## Mg3Zn4Se7 [R3m]
r²SCAN results
average volume per atom: 24.2 Å³ per atom

## Li3Ni4O8 [C2/m]
r2SCAN+U results
average volume per atom: 8.8 Å³ per atom

## Ni5Cu2Sn [I4/mmm]
HSE06 results
average volume per atom: 11.8 Å³ per atom

## Ga$_4$GeSb$_2$Se [I$\bar{4}$, No. 82]
r²SCAN results
average volume per atom: 26.2 Å³ per atom

## LaY$_2$O$_4$ [Cmcm, No. 63], -1.5% biaxial strain in the (001) plane
r²SCAN results
average volume per atom: 14.6 Å³ per atom

## In$_{15}$BAs$_{16}$ [I$\bar{4}$3m, No. 217]
HSEsol results
average volume per atom: 26.4 Å³ per atom

## Fe4CoZn5 [P4/mmm]
SevenNet-l3i5 (machine-learned potential) results
average volume per atom: 12.6 Å³ per atom

## AgCuAl$_2$S$_4$ [I$\bar{4}$, No. 82]
r²SCAN results
average volume per atom: 19.7 Å³ per atom

## RbNa2RhH6 [P-3m1]
r²SCAN results
average volume per atom: 17.0 Å³ per atom

## MnAmS$_3$ [Pnma, No. 62]
r²SCAN results
average volume per atom: 19.1 Å³ per atom

## Mn4Co2Bi [Cmcm]
r²SCAN results
average volume per atom: 16.6 Å³ per atom

## zincblende scandium nitride [F$\bar{4}$3m, No. 216]
LDA results
average volume per atom: 13.8 Å³ per atom
experimental value: ScN (Fm-3m): volume 10.94 Å³/atom (diffraction)

## Ba$_4$La$_4$Cu$_4$O$_9$(BO$_3$)$_3$ [Pmm2, No. 25]
r²SCAN results
average volume per atom: 14.4 Å³ per atom

## Mo$_2$AlN [P6$_3$/mmc, No. 194], +2% biaxial strain in the (11-20) plane
PET-OMat-S (machine-learned potential) results
average volume per atom: 13.1 Å³ per atom

## Rb6AgCl8 [R-3]
r2SCAN+rVV10 results
average volume per atom: 31.5 Å³ per atom

## ZrNbGaC [P$\bar{6}$m2, No. 187]
r²SCAN results
average volume per atom: 15.6 Å³ per atom